Computed values

[DFT-PBEsol] rock-salt zirconium(IV) carbide (ZrC) (Fm-3m), 4 GPa: mean linear thermal expansion coefficient at 300 K = 4.915 10⁻⁶/K, mean Grüneisen parameter at 300 K = 1.511, heat capacity at constant pressure at 300 K = 37.46 J/(mol K), entropy at 298.15 K = 32.12 J/(mol K); vs experiment: ZrC (B1 (NaCl), Fm-3m) at ambient pressure: linear thermal expansion coefficient 6.7 10⁻⁶/K (MC_x); ZrC (B1, Fm-3m) at ambient pressure: heat capacity 37.8 J/(mol K); ZrC (Fm-3m) at ambient pressure: standard entropy 7.96 cal/(mol K) (single crystal, 298.15 K)
[DFT-PBEsol] ordered Hf0.5Zr0.5N (P4/mmm): mean linear thermal expansion coefficient at 300 K = 6.104 10⁻⁶/K, mean Grüneisen parameter at 300 K = 1.808, heat capacity at constant pressure at 300 K = 39.98 J/(mol K), entropy at 298.15 K = 40.80 J/(mol K)
[DFT-PBEsol] zinc-blende AlAs (F-43m): mean linear thermal expansion coefficient at 300 K = 3.909 10⁻⁶/K, mean Grüneisen parameter at 300 K = 0.531, heat capacity at constant pressure at 300 K = 44.22 J/(mol K), entropy at 298.15 K = 55.30 J/(mol K); vs experiment: linear thermal expansion coefficient 4.28 10⁻⁶/K (300 K, handbook value), Grüneisen parameter 0.66 (high-temperature value, thermal expansion), heat capacity 45.8 J/(mol K) (300 K), standard entropy 60.2 J/(mol K) (cubic, 298 K)
[DFT-PBEsol] antifluorite sodium monosulfide (Na2S) (Fm-3m): mean linear thermal expansion coefficient at 300 K = 24.98 10⁻⁶/K, mean Grüneisen parameter at 300 K = 1.317, heat capacity at constant pressure at 300 K = 72.54 J/(mol K), entropy at 298.15 K = 95.22 J/(mol K); vs experiment: heat capacity 82.8 J/(mol K) (298 K), standard entropy 98 J/(mol K) (298 K)